Calculated properties

r²SCAN predicts that MgVO3 (space group Cmcm) has a volume of 13.8 Å³/atom. In experiments on MgVO3 (Cmmm), the volume is 13.88 Å³/atom (diffraction).
GGA-PBEsol predicts that CsMgInBr2Cl4 (space group No. 5) has a volume of 33.2 Å³/atom.
vdW-DF-cx gives LaCuO2 (space group No. 12) a volume of 18.1 Å³/atom. Experimentally, LaCuO2 (R-3m) has a volume of 18.10 Å³/atom (diffraction).
r²SCAN predicts that Zr2InSn3 (space group C2) has a volume of 22.9 Å³/atom.
HSE gives Cd2SnPbPAs3 (space group No. 1) a volume of 28.4 Å³/atom.
r²SCAN gives ZrNi2Ge2 (space group I4/mmm) a volume of 14.7 Å³/atom.
r²SCAN+rVV10 gives C18H12N4 (space group No. 2) a volume of 10.4 Å³/atom. Experiment gives it a volume of 11.19 Å³/atom (295 K, diffraction).
r²SCAN gives CuMn4S8 (space group No. 216) a volume of 17.9 Å³/atom.
r²SCAN predicts that VPd11 (space group No. 65) has a volume of 14.7 Å³/atom.
r²SCAN predicts that CaZnGa (space group No. 194) has a volume of 21.1 Å³/atom.
HSE predicts that BiTlF6 (space group Fm-3m) has a volume of 21.5 Å³/atom.
PET-OMAD-S (machine-learned potential) predicts that AlYAg2 (space group No. 225) has a volume of 19.1 Å³/atom.